With PBE, we obtain for NaHgOBr [Pmma] a calculated band gap of 1.9 eV.
Calculations on BaCaZnP2 [Cmc21] with HSE06 yield a calculated band gap of 1.2 eV.
Calculations on Cs2AgBSe4 [#7] with r²SCAN+rVV10 yield a theoretical density of 4.72 g/cm^3 and a cohesive energy per atom of 3.43 eV atom⁻¹.
Calculations on ScAu2 [#139] (non-spin-polarized) with r2SCAN yield a theoretical density of 13.27 g/cm^3, a cohesive energy per atom of 4.50 eV atom⁻¹ and a density of states at the Fermi level of 0.34 per eV per atom.
Calculations on W7Ti [#115] with PBE yield a formation energy from the elements of 0.1 eV atom⁻¹.
With PET-OMAD-S (machine-learned potential), we obtain for Zr2Ni [I4/mcm] (at 1.5 GPa) an average volume per atom of 17 Å³ per atom. In the lab, Zr2Ni (I4/mcm) at ambient pressure shows a volume of 18.47 Å³/atom (diffraction).
Calculations on RuPo2 [Pa-3] with r²SCAN+rVV10 yield an elastic shear modulus of 67 GPa and a tensile modulus of 166 GPa.
With LDA, we obtain for LuZnSn [#216] (same cell size and shape as LuAuSn) a minimum optical phonon frequency ω_min at the Γ point (imaginary modes negative) of 118.4 cm^-1.
With PBEsol+DMFT at 600 K, paramagnetic, we obtain for Fe3O4 [I41/amd] (double counting: following, kelvin: 600) (remark: probably too wide) a DMFT gap in the paramagnetic phase of 3.5 eV.
Calculations on wurtzite SiC (uniaxial strain ∥ [0001]: -2.4%) with PBEsol yield an a of 3.085 Å, a lattice constant c of 4.929 Å, a theoretical density of 3.277 g/cm^3, a ⟨dNN⟩ of 1.869 Å, a shortest C–neighbor distance in the first coordination shell of 1.869 Å and a maximum first-shell C–neighbour separation r_max of 1.878 Å. Experimentally, unstrained SiC (2H (wurtzite), P63mc) has a = 3.08, c = 5.05 Å. Experimentally, unstrained SiC (2H wurtzite, P63mc) has a density of 3.2 g/cm³ (single crystal, X-ray density, X-ray diffraction).
With PBE, we obtain for Cd5I8Br2 [I-4] a formation energy from the elements of -0.7 eV atom⁻¹.
With WC, we obtain for AlB2-type LuB2 [#191] an average volume per atom of 11 Å³ per atom. Measurements on it find a volume of 11.26 Å³/atom (diffraction).